crystal; symmetry; system; theory; remark; result; experiment
InGeS3; C2/m; -; optB86b-vdW; doubtful: it includes the strain energy of another functional's geometry; formation energy -0.48 eV/atom; -
Pd3PtPb4; Pm; on the lattice of Pd3PtSn4; hybrid DFT (HSE06); -; density of states within about 0.2 eV of the Fermi level 0.253 states/eV per atom; -
La2ZnGa3Al4; P-4m2; -; DFT (r2SCAN); -; "mean Bader basin volume (La) 23.4 Å³; mean Bader basin volume (Zn) 21.6 Å³; mean Bader basin volume (Ga) 27.6 Å³; mean Bader basin volume (Al) 13.0 Å³"; -
Zn2MnCl6; C2/c; -; hybrid DFT (HSE06); -; calculated least direct gap 4.95 eV; -
Ni8Ga2Al; Immm; -; DFT (r2SCAN); -; formation energy -0.24 eV/atom; -
TiAgAl; Imma; -; DFT (r2SCAN); -; "magnetisation 0.34 T; spin polarisation at Fermi level 16 %"; -
Li4Ca2MgSi2N6; C2/m; calculated at 600 K; DFT (r2SCAN); -; "frequency below which heat is carried in 100 nm grains (50%) 139 cm-1; frequency below which heat is carried in 100 nm grains (90%) 367 cm-1"; -
orthorhombic Ti3Sn; -; -; DFT (r2SCAN); -; "shear modulus 52 GPa; Young's modulus 137 GPa"; -
Ca4AuIn3; P4/mmm; -; DFT (r2SCAN); -; "permittivity at 633 nm (ε1) -8.4; permittivity at 633 nm (ε2) 8.6"; -
Y2SnSe4; C2/m; -; HSE06 with spin–orbit coupling; -; "undoped conductivity over relaxation time (best conducting, 600 K) 8.4e-05 ×10¹⁸ per Ω m s; undoped conductivity over relaxation time (best conducting, 900 K) 0.0072 ×10¹⁸ per Ω m s; undoped conductivity over relaxation time (second, 600 K) 5.7e-05 ×10¹⁸ per Ω m s; undoped conductivity over relaxation time (second, 900 K) 0.0052 ×10¹⁸ per Ω m s; undoped conductivity over relaxation time (third, 600 K) 4.4e-05 ×10¹⁸ per Ω m s; undoped conductivity over relaxation time (third, 900 K) 0.0037 ×10¹⁸ per Ω m s"; -
Na3In3TeS8; R-3m; -; DFT (r2SCAN); -; "electrons per atom (filled shells, S 3p) 4.8; band centre from the valence band top (filled shells, S 3p) -2.48 eV"; -
rock-salt PbSe; -; biaxially strained by -2.4% in the (110) plane; vdW-DF2; -; lowest optical phonon at the zone centre (negative if imaginary) -31.45 cm⁻¹; -
IrAg2CuAl4; P3m1; ε_[11-20] = -1.6%, uniaxial; DFT-PBEsol; -; lowest optical phonon at the zone centre (negative if imaginary) 43.38 cm⁻¹; -
SrMg4Sc; F-43m; -; PET-OMat-S (machine-learned potential); -; formation energy 0.01 eV/atom; -
C26H20CoN10S2; C2/m; -; r2SCAN+rVV10; -; "vibrational free energy (50 K) 199 meV/atom; vibrational free energy (100 K) 198 meV/atom; vibrational free energy (200 K) 192 meV/atom; vibrational free energy (298 K) 183 meV/atom; vibrational free energy (600 K) 136 meV/atom; vibrational free energy (1000 K) 35 meV/atom"; -
a-Zr0.7Ta0.3O2.15/GaN gate stack; -; -; DFT (r2SCAN); a learned potential made the glass; "insulator density 5.855 g/cm³; insulator's optical permittivity 4.236"; -
Ti4MoC5; R-3m; B_C (site 1 of 3), 1 out of 20; MACE-MPA-0 (machine-learned potential); -; substitution energy 1.49 eV; -
Al5N3As2; Cm; -; MACE-MPA-0 (machine-learned potential); doubtful: it relaxed to a cell whose proportions differ from the given one's by over 8%; formation energy -0.86 eV/atom; -
Ti4MoN4; I4/m; -; DFT (r2SCAN); -; "shear modulus 177 GPa; Young's modulus 436 GPa; Poisson ratio 0.23; density 6.10 g/cm³; hydrostatic bulk modulus 274 GPa; universal anisotropy index 0.16"; -
RhGeTe; P2_1/c; -; DFT (r2SCAN); -; "calculated least direct gap 0.71 eV; calculated band gap with spin-orbit coupling 0.36 eV"; -
Sr2MgAlN3; P2_1/c; -; DFT (r2SCAN); -; calculated least direct gap 2.14 eV; -
Cd2SeS; P3m1; V_Cd, Wyckoff position 1b at (1/3, 2/3, 0.48); hybrid DFT (HSE06); further charges may be stable; "transition level above valence band (+2/0) 0.52 eV; transition level below conduction band (+2/0) 1.22 eV; transition level above valence band (0/-2) 0.85 eV; transition level below conduction band (0/-2) 0.88 eV"; -
WBiO4; Pnc2; -; DFT-PBEsol; -; volume 14.1 Å³/atom; -
Ga2SiGeO6; P31m; at 3 GPa; hybrid DFT (HSE06); -; calculated band gap 4.87 eV; -
SrYPd4In2; P-6m2; (10-10) surface, ending in 2 In over YPd2; DFT (r2SCAN); -; work function 4.12 eV; -
La5Gd3O12; P1; (01-1) surface, ending in O over LaO2 and, on the other side, ending in LaO over O; DFT (r2SCAN); -; "mean surface energy 0.98 J/m²; filled surface states above valence top 0.19 eV; empty surface states below conduction bottom 0.50 eV; mean tensile surface stress averaged over directions 0.4 N/m"; -
a-HfSiO4 covered by crystalline Hf3ZrN4, with 2 O/nm² at the interface; -; -; r2SCAN with HSE06 band edges; "a learned potential made the glass; doubtful"; hole barrier 4.658 eV; -
Y3GaC; Pm-3m; -; DFT (r2SCAN); -; "field gradient Vzz (Y) -23.8 ×10²¹ V/m²; field gradient's asymmetry (Y) 0.00; field gradient Vzz (Ga) 0.00 ×10²¹ V/m²; field gradient Vzz (C) 0.00 ×10²¹ V/m²"; -
hexagonal LiO; P63/mmc; -1% biaxial strain in the (11-20) plane; HISS; -; calculated band gap 5.70 eV; unstrained LiO (P63/mmc): optical gap 3.0 eV (powder, 295 K, UV/Vis diffuse reflectance)
Sr6TiO8; Fm-3m; -; DFT (r2SCAN); -; "rms displacement along one axis at 0 K (Sr) 0.040 Å; rms displacement along one axis at 0 K (Ti) 0.040 Å; rms displacement along one axis at 0 K (O) 0.058 Å"; -
ZrRhCu; Cmcm; -; DFT (r2SCAN); -; bulk modulus 168 GPa; -
RbBa2USe5; Immm; -; r2SCAN+rVV10; -; "calculated least direct gap 0.97 eV; calculated band gap with spin-orbit coupling 0.78 eV"; -